Calculated properties

rhombohedral SrMg2Ni9 (space group R-3m, No. 166) by r2SCAN meta-GGA → energy above hull 33 meV/atom, cohesive energy 3.98 eV/atom, states at Fermi level 0.78 per eV per atom, unenhanced Sommerfeld coefficient 22.0 mJ/(mol K²), density 6.85 g/cm³
AgIn3Sn2S8 (space group R3m) by r2SCAN meta-GGA → energy above hull 57 meV/atom, cohesive energy 3.44 eV/atom, states at Fermi level 0.05 per eV per atom, unenhanced Sommerfeld coefficient 1.7 mJ/(mol K²), density 4.71 g/cm³, formation energy with spin-orbit coupling -0.565 eV/atom
monoclinic TiW4Cr (space group C2/m, No. 12) by r2SCAN meta-GGA → energy above hull 89 meV/atom, cohesive energy 6.66 eV/atom, states at Fermi level 0.50 per eV per atom, unenhanced Sommerfeld coefficient 7.08 mJ/(mol K²), density 15.24 g/cm³, formation energy with spin-orbit coupling 0.031 eV/atom
cubic CaPd4Ag (space group F-43m, No. 216) by r2SCAN meta-GGA → energy above hull 16 meV/atom, cohesive energy 3.95 eV/atom, states at Fermi level 0.59 per eV per atom, unenhanced Sommerfeld coefficient 8.40 mJ/(mol K²), density 9.01 g/cm³
orthorhombic BaIrIn4 (space group Pmma, No. 51) by r2SCAN meta-GGA → energy above hull 2 meV/atom, cohesive energy 3.61 eV/atom, states at Fermi level 0.29 per eV per atom, unenhanced Sommerfeld coefficient 4.14 mJ/(mol K²), density 8.52 g/cm³, formation energy with spin-orbit coupling -0.481 eV/atom
U3Si (space group Pm-3m) by r2SCAN meta-GGA → energy above hull 41 meV/atom, cohesive energy 5.48 eV/atom, states at Fermi level 1.68 per eV per atom, unenhanced Sommerfeld coefficient 15.84 mJ/(mol K²), density 16.11 g/cm³, formation energy with spin-orbit coupling -0.229 eV/atom; vs experimental value: U3Si (I4/mcm): formation enthalpy -100 kJ/mol, or -0.27 eV/atom (fluorine bomb calorimetry); U3Si (ε, body-centred tetragonal, I4/mcm): density 15.58 g/cm³ (theoretical density)
hexagonal HoNiP (space group P6_3/mmc, No. 194) by r2SCAN meta-GGA → energy above hull 0.0 meV/atom, states at Fermi level 0.44 per eV per atom, unenhanced Sommerfeld coefficient 3.12 mJ/(mol K²), density 8.54 g/cm³
orthorhombic Ba2PtS3 (space group Immm, No. 71) by r²SCAN+rVV10 → energy above hull 90 meV/atom, cohesive energy 5.02 eV/atom, states at Fermi level 0.36 per eV per atom, unenhanced Sommerfeld coefficient 5.10 mJ/(mol K²), density 5.88 g/cm³, formation energy with spin-orbit coupling -1.715 eV/atom
hexagonal Ba3Sr2InAl5 (space group P-6m2, No. 187) by r2SCAN meta-GGA → energy above hull 8 meV/atom, cohesive energy 3.08 eV/atom, states at Fermi level 0.52 per eV per atom, unenhanced Sommerfeld coefficient 13.5 mJ/(mol K²), density 4.01 g/cm³
tetragonal TiIn2 (space group P4/mmm, No. 123) by r2SCAN meta-GGA → energy above hull 62 meV/atom, cohesive energy 3.35 eV/atom, states at Fermi level 0.47 per eV per atom, unenhanced Sommerfeld coefficient 3.33 mJ/(mol K²), density 7.03 g/cm³
La6Sn2SbSe3 (space group C2/m) by r²SCAN+rVV10 → energy above hull 22 meV/atom, cohesive energy 5.30 eV/atom, states at Fermi level 0.25 per eV per atom, unenhanced Sommerfeld coefficient 7.2 mJ/(mol K²), density 6.21 g/cm³, formation energy with spin-orbit coupling -1.699 eV/atom
orthorhombic Li4La3Ge4 (space group Immm, No. 71) by r2SCAN meta-GGA → energy above hull 0.0 meV/atom, cohesive energy 3.82 eV/atom, states at Fermi level 0.28 per eV per atom, unenhanced Sommerfeld coefficient 7.3 mJ/(mol K²), density 5.15 g/cm³
hexagonal Pd2V3TeS6 (space group P-62m, No. 189) by r2SCAN meta-GGA → energy above hull 102 meV/atom, cohesive energy 4.35 eV/atom, states at Fermi level 0.50 per eV per atom, unenhanced Sommerfeld coefficient 14.2 mJ/(mol K²), density 5.69 g/cm³, formation energy with spin-orbit coupling -0.827 eV/atom
Ni6Rh2Pt (space group C2/m) by r2SCAN meta-GGA → energy above hull 20 meV/atom, cohesive energy 4.96 eV/atom, states at Fermi level 1.09 per eV per atom, unenhanced Sommerfeld coefficient 23.22 mJ/(mol K²), density 11.58 g/cm³, formation energy with spin-orbit coupling -0.021 eV/atom
tetragonal NiHf2N2 (space group I4/mmm, No. 139) by r2SCAN meta-GGA → energy above hull 0.0 meV/atom, cohesive energy 6.95 eV/atom, states at Fermi level 0.33 per eV per atom, unenhanced Sommerfeld coefficient 3.90 mJ/(mol K²), density 12.62 g/cm³, formation energy with spin-orbit coupling -1.556 eV/atom
orthorhombic Zr2Pd3Pt3 (space group Pmmm, No. 47) by r2SCAN meta-GGA → energy above hull 3 meV/atom, cohesive energy 6.08 eV/atom, states at Fermi level 0.15 per eV per atom, unenhanced Sommerfeld coefficient 2.80 mJ/(mol K²), density 14 g/cm³, formation energy with spin-orbit coupling -0.971 eV/atom
Cu2ZnGaS4 (space group I-42m) by r2SCAN meta-GGA → energy above hull 17 meV/atom, cohesive energy 3.66 eV/atom, states at Fermi level 0.64 per eV per atom, unenhanced Sommerfeld coefficient 12.00 mJ/(mol K²), density 4.38 g/cm³
Zr4Mo2Sn3C3 (space group C2/c) by r2SCAN meta-GGA → energy above hull 76 meV/atom, cohesive energy 6.12 eV/atom, states at Fermi level 0.52 per eV per atom, unenhanced Sommerfeld coefficient 14.6 mJ/(mol K²), density 7.84 g/cm³, formation energy with spin-orbit coupling -0.570 eV/atom
monoclinic Ba2NiP2 (space group C2/m, No. 12) by r²SCAN+rVV10 → energy above hull 119 meV/atom, cohesive energy 4.29 eV/atom, states at Fermi level 0.58 per eV per atom, unenhanced Sommerfeld coefficient 6.80 mJ/(mol K²), density 5.27 g/cm³
Lu2FeGa8 (space group P4/mmm) by r2SCAN meta-GGA → energy above hull 4 meV/atom, cohesive energy 3.68 eV/atom, states at Fermi level 0.32 per eV per atom, unenhanced Sommerfeld coefficient 8.2 mJ/(mol K²), density 8.46 g/cm³
orthorhombic ZrVCo2 (space group Pnma, No. 62) by r2SCAN meta-GGA → energy above hull 166 meV/atom, cohesive energy 5.02 eV/atom, states at Fermi level 0.70 per eV per atom, unenhanced Sommerfeld coefficient 6.60 mJ/(mol K²), density 7.76 g/cm³
monoclinic Ba2In2Sn2P (space group C2/m, No. 12) by r2SCAN meta-GGA → energy above hull 98 meV/atom, cohesive energy 3.32 eV/atom, states at Fermi level 0.22 per eV per atom, unenhanced Sommerfeld coefficient 3.57 mJ/(mol K²), density 5.71 g/cm³, formation energy with spin-orbit coupling -0.636 eV/atom
Pd2Sn (space group P63/mmc) by r2SCAN meta-GGA → energy above hull 29 meV/atom, cohesive energy 4.32 eV/atom, states at Fermi level 0.42 per eV per atom, unenhanced Sommerfeld coefficient 2.97 mJ/(mol K²), density 10.94 g/cm³, formation energy with spin-orbit coupling -0.492 eV/atom; vs experimental value: Pd2Sn (paolovite, Pnma): density 11.08 g/cm³ (calculated from cell, X-ray)
orthorhombic Y4Ni3Ag (space group Pmm2, No. 25) by r2SCAN meta-GGA → energy above hull 35 meV/atom, cohesive energy 4.49 eV/atom, states at Fermi level 0.71 per eV per atom, unenhanced Sommerfeld coefficient 13.36 mJ/(mol K²), density 6.28 g/cm³
triclinic Hf11N12 (space group P-1, No. 2) by r2SCAN meta-GGA → energy above hull 0.0 meV/atom, cohesive energy 7.45 eV/atom, states at Fermi level 0.22 per eV per atom, unenhanced Sommerfeld coefficient 12.2 mJ/(mol K²), density 12.87 g/cm³, formation energy with spin-orbit coupling -1.906 eV/atom
tetragonal CoPd2Pt2 (space group I4/mmm, No. 139) by r2SCAN meta-GGA → energy above hull 0.0 meV/atom, cohesive energy 4.97 eV/atom, states at Fermi level 0.89 per eV per atom, unenhanced Sommerfeld coefficient 10.50 mJ/(mol K²), density 15.3 g/cm³, formation energy with spin-orbit coupling -0.100 eV/atom
tetragonal HfZrCo2 (space group P4/mmm, No. 123) by r2SCAN meta-GGA → energy above hull 3 meV/atom, cohesive energy 5.74 eV/atom, states at Fermi level 0.45 per eV per atom, unenhanced Sommerfeld coefficient 4.20 mJ/(mol K²), density 9.92 g/cm³, formation energy with spin-orbit coupling -0.367 eV/atom
Ag4ZnGa (space group Pmm2) by r2SCAN meta-GGA → energy above hull 34 meV/atom, cohesive energy 2.63 eV/atom, states at Fermi level 0.21 per eV per atom, unenhanced Sommerfeld coefficient 2.94 mJ/(mol K²), density 9.43 g/cm³
orthorhombic CaLaCu4 (space group Immm, No. 71) by r2SCAN meta-GGA → energy above hull 16 meV/atom, cohesive energy 3.74 eV/atom, states at Fermi level 0.60 per eV per atom, unenhanced Sommerfeld coefficient 8.52 mJ/(mol K²), density 5.98 g/cm³
orthorhombic MgAg14Ga (space group Amm2, No. 38) by r2SCAN meta-GGA → energy above hull 13 meV/atom, cohesive energy 2.82 eV/atom, states at Fermi level 0.34 per eV per atom, unenhanced Sommerfeld coefficient 12.6 mJ/(mol K²), density 9.64 g/cm³
Sc12Ni6Ga (space group Im-3) by r2SCAN meta-GGA → energy above hull 23 meV/atom, cohesive energy 4.54 eV/atom, states at Fermi level 0.88 per eV per atom, unenhanced Sommerfeld coefficient 39.3 mJ/(mol K²), density 4.45 g/cm³
tetragonal WRh (space group P4/mmm, No. 123) by r2SCAN meta-GGA → energy above hull 40 meV/atom, cohesive energy 6.86 eV/atom, states at Fermi level 0.44 per eV per atom, unenhanced Sommerfeld coefficient 2.08 mJ/(mol K²), density 16.28 g/cm³, formation energy with spin-orbit coupling -0.145 eV/atom